ScGaPAs (space group R3m) (at the lattice parameters of InGaPAs) was studied in DFT-PBEsol, where its second-order elastic constant C<sub>33</sub> equals 113.6 GPa, its second-order elastic constant C<sub>44</sub> equals 0.64 GPa and its Voigt-Reuss-Hill Poisson ratio ν<sub>VRH</sub> equals 0.445.
Within r²SCAN+rVV10, Pb2BiAuTe2S3 (space group Pmmn) is found to have a ρ of 8.16 g/cm3, an energy relative to the most stable decomposition products of -7 meV per atom, a cohesive energy E<sub>c</sub> of 3.41 eV per atom and a D(E<sub>F</sub>) of 0.07 per eV per atom. In experiments on it, the density is 8.34 g/cm³ (buckhornite, orthorhombic, calculated from X-ray cell).
NaHg<sub>2</sub>O<sub>2</sub>Br (space group P6<sub>2</sub>22) was studied in hybrid DFT (HSE06), where its theoretical band gap equals 3.00 eV.
wurtzite cadmium selenide (space group P6<sub>3</sub>mc) was studied in PET-MAD-S 1.6 (machine-learned potential), where its cell volume per atom equals 28.8 Å³ per atom. Experiment gives it a volume of 28.05 Å³/atom (diffraction).